Computed values

Q: What does an estimate of Ce³⁺'s light (r2SCAN+U ΔSCF and a learned potential's force constants) give for BaCaMgH6 (space group R3) (remark: in a strongly distorted host)?
A: The Ce(III) luminescence Stokes shift (est.) is 0.53 eV and the predicted full width at half maximum of each of the two Ce³⁺ emission sub-bands at 300 K is 368 meV.

Task: estimate the r2SCAN+rVV10 result for Y3Bi2S (space group P-3m1).
Answer: average Bader volume per Y atom 16.8 Å³, average Bader volume per Bi atom 42.2 Å³ and average Bader volume per S atom 30.0 Å³

Task: estimate the r2SCAN+rVV10 result for the 1T-PdTe₂(0001)/α-W(110) interface.
Answer: work of separation (WoS) 2.44 J m⁻², shortest distance across the interface 2.67 angstrom and interfacial contact potential -0.100 eV

Task: estimate the DFT (r2SCAN) result for UCuO₄ (space group P2₁/c).
Answer: mean onsite force constant of the copper atoms 200 N/m, mean onsite force constant of the uranium atoms 605 N/m and mean onsite force constant of the oxygen atoms 175 N/m

Task: estimate the DFT (r2SCAN) result for NiCoAs (space group P4/nmm).
Answer: absorption cross section per particle volume (C_abs/V) for a small sphere immersed in water, 400 to 700 nm 17 μm²/μm³ and absorption cross section per particle volume (C_abs/V) for a small sphere immersed in water, 700 to 1350 nm 4.0 μm²/μm³

Task: estimate the r2SCAN+rVV10 result for GaIn₂LaBr₆ (space group R3).
Answer: energy above the ground-state hull 114 meV atom⁻¹, cohesive energy 3.38 eV per atom and theoretical density 4.27 g/cm³

Q: What does DFT (r2SCAN) give for SbNO (space group I2₁2₁2₁)?
A: The ΘD (elastic) is 202.8 K.

Q: What does DFT (r2SCAN) give for Mg₂BaAs₂O₈ (space group R3̄) (at 6 GPa)?
A: The (V − V0)/V0 is -8.343 %.

Q: What does vdW-DF-cx give for CsCl-type FeTi?
A: The G (polycrystalline average) is 103 GPa, the aggregate Young's modulus is 266 GPa, the isotropic Poisson's ratio is 0.288, the elastic stiffness c11 is 414 GPa, the elastic stiffness c12 is 106 GPa and the elastic stiffness c13 is 106 GPa.
Measurements on FeTi (Pm-3m) find a C11 of 310 GPa (B2 (CsCl type), ultrasonic resonance and velocity) and a C12 of 86 GPa (B2 (CsCl type), ultrasonic resonance and velocity).

Task: estimate the r2SCAN+rVV10 result for Sc₃AsTe₃ (space group P6₃/m).
Answer: plasma frequency 0.82 eV, RMS Fermi velocity 3.24 ×10⁵ m/s, ρ0 × λ 299 ×10⁻¹⁶ Ω m², min. plasma freq. 0.43 eV, ωp,max 1.28 eV and electrical resistivity times electron mean free path (ρ·λ) for transport along the best axis 124 ×10⁻¹⁶ Ω m²

Q: What does RPA@r2SCAN give for La2ZnO4 (space group I4/mmm)?
A: The formation enthalpy is -3.0 eV per atom.

Q: What does PET-OMAD-S (machine-learned potential) give for Ga₂PdIrSr (space group I4̄m2)?
A: The elastic stiffness c44 is 44.87 GPa, the Poisson's ratio (Voigt–Reuss–Hill average) is 0.302, the longitudinal wave speed cL in a polycrystal is 3.849 km/s, the vt (polycrystal) is 2.050 km/s and the ΘD (elastic) is 255.5 K.

Task: estimate the r2SCAN+rVV10 result for the monoclinic HfS₃(001)/tetragonal AlInP₂(100) [zincblende (110)] interface.
Answer: work of separation (WoS) 0.369 J m⁻², shortest distance across the interface 2.09 angstrom and interface dipole -0.0899 eV

Task: estimate the DFT (r2SCAN) result for Zn₂Pt₄Rh₃ (space group C2/m).
Answer: elastic stiffness constant C44 115 GPa, elastic stiffness constant C55 72.1 GPa, elastic stiffness constant C66 112 GPa, elastic stiffness constant C15 10.8 GPa, elastic stiffness constant C25 3.7 GPa and elastic stiffness constant C35 -23.0 GPa

Task: estimate the DFT-PBEsol result for CaNiCu2 (space group R3m).
Answer: formation enthalpy -0.1 eV per atom

Task: estimate the r2SCAN+U result for Mn₆MgBa₁₀O₂₄F₂ (space group P1).
Answer: magnetic moment 0.3 Bohr magnetons per atom